DFT results

Y3MnO7 (C2221) was studied in r²SCAN+U and HSE06, where its max. polar LO freq. equals 706 1/cm.

Bi3Se2 (#166) was studied in r²SCAN+rVV10, where its magnetic moment per atom equals 0.00 μB/atom.

Within r²SCAN+U, Sr4Fe2WMoO12 (#2) is found to have a magnitude of ms(Fe) with SOC of 3.88 μ_B and a magnitude of ms(Mo) with SOC of 0.91 μ_B.

Holes in LaAg3Se3 (R-3) was studied in HSE06 with spin–orbit coupling, where its peak τ-scaled power factor σS²/τ at 300 K under the constraint abs(S) ≥ 100 μV K⁻¹ equals 7.4 ×10¹⁰ W/(m K² s).

Within r2SCAN, AuSbS (#198) is found to have a nearest-neighbour bond length d(Sb–S) of 2.45 Å and a nearest-neighbour bond length d(Au–S) of 2.73 Å.

The (100) surface of Ti6C2N (P42/mnm) (5.0 Å film) was studied in HISS (remark: doubtful: it includes the strain energy of another functional's geometry), where its γ_surf equals 2.95 J m-2.

Within r2SCAN, the (30-1) surface of Mg2Ge2As3P (C2) (ending in Mg2Ge2As3P over Mg2Ge2As3P, from the bulk band edges) is found to have a surface ionization potential of 5.34 eV.

Within r2SCAN, Cu3Ta7O19 (P63/m) is found to have an E_f of -2.67 eV atom⁻¹.

Within r2SCAN, CaTe2O5 (Pbcn) is found to have an atomic volume of 17.5 Å³/atom. Experiment gives CaTe2O5 (P21/c) a volume of 16.87 Å³/atom (293 K, diffraction).

A neutral V_S center (site 5 of 5) in Hf3ZrS5Se3 (#156) (pure-element reservoirs, 36-atom supercell) was studied in r²SCAN+D3(BJ), where its E_f equals 4.49 eV.

MnAlF5 (#15) was studied in r²SCAN+U, where its elastic tensor component C44 equals 40.7 GPa, its elastic tensor component C55 equals 72.9 GPa, its elastic tensor component C66 equals 23.3 GPa, its elastic tensor component C15 equals 61.1 GPa, its elastic tensor component C25 equals -12.0 GPa and its elastic tensor component C35 equals -22.3 GPa.

The (01-12) surface plane of Ni4Ga2Ge5 (#166) (spin polarization neglected) was studied in r2SCAN, where its work function Φ equals 4.65 eV.

Within r2SCAN, MgNi3Ga2 (P63/mmc) is found to have an average Bader volume per Mg atom of 5.4 Å³, an average Bader volume per Ni atom of 14.6 Å³ and an average Bader volume per Ga atom of 14.2 Å³.

Within r2SCAN, the (102) surface plane of high-temperature Ru2Ge3 (terminated by a half-occupied layer of Ge over Ge and Ge, from the bulk band edges) is found to have a surface ionization potential of 4.38 eV.

Within PET-MAD-S 1.6 (machine-learned potential), Sr3NF3 (#221) is found to have an atomic volume of 19.5 Å³/atom.

C49 ZrSi2 (010)/orthorhombic PbZrO3 (001) was studied in r²SCAN+rVV10, where its shortest nearest-neighbour distance across the interface equals 2.20 Å and its potential step due to the interface dipole equals 1.36 eV.

Within r²SCAN shifted to the HSE06 gap, La2CuPtO6 (#14) is found to have a long-wavelength refractive index of 2.49, a high-frequency dielectric constant of 6.19, a real refractive index (589 nm) of 2.82, a double refraction at long wavelengths of 0.050, a birefringence at a wavelength of 589 nm of 0.189 and a direct optical absorption onset E_onset at 1 μm⁻¹ of 2.24 eV.

The (010) surface plane of AuAlS2 (#13) (t_film = 10.6 Å) was studied in r²SCAN+rVV10, where its surface ionization potential equals 5.46 eV.

Tl2CeAg2Te4 (#12) was studied in r²SCAN+rVV10, where its valence-band separation Ev1 − Ev2 equals 0.20 eV.

Within r2SCAN, Sc3AuZn2 (#123) is found to have a compression modulus of 91 GPa.

Within r²SCAN+rVV10, the (112) surface plane of CdZnSe2 (#115) (terminated by Se over CdZn, from the bulk band edges) is found to have a surface ionization potential of 5.88 eV.

Within r2SCAN, Sr6PdAu5 (#65) is found to have a free-carrier plasma energy without interband screening of 5.34 eV, a lowest principal unscreened plasma frequency of 5.27 eV, a lowest plasmon frequency of 6.95 eV, a quasi-static Q_LSPR (−ε1/ε2) at 633 nm of 0.18, an αs (opaque sample) of 41 % and a visible light transmittance of a 10 nm film of 45 %.

Y2MgRu2 (#71) was studied in r2SCAN, where its molecular-field ordering temperature equals 190 K, its Curie-Weiss temperature θCW equals 172 K, its magnon bandwidth equals 416 meV and its speed of the fastest magnons equals 32 km/s.

NbMo14Al (#65) was studied in r2SCAN, where its imaginary part of the dielectric constant due to interband transitions at 3 eV equals 27 and its imaginary part of the dielectric constant due to interband transitions at 5 eV equals 17.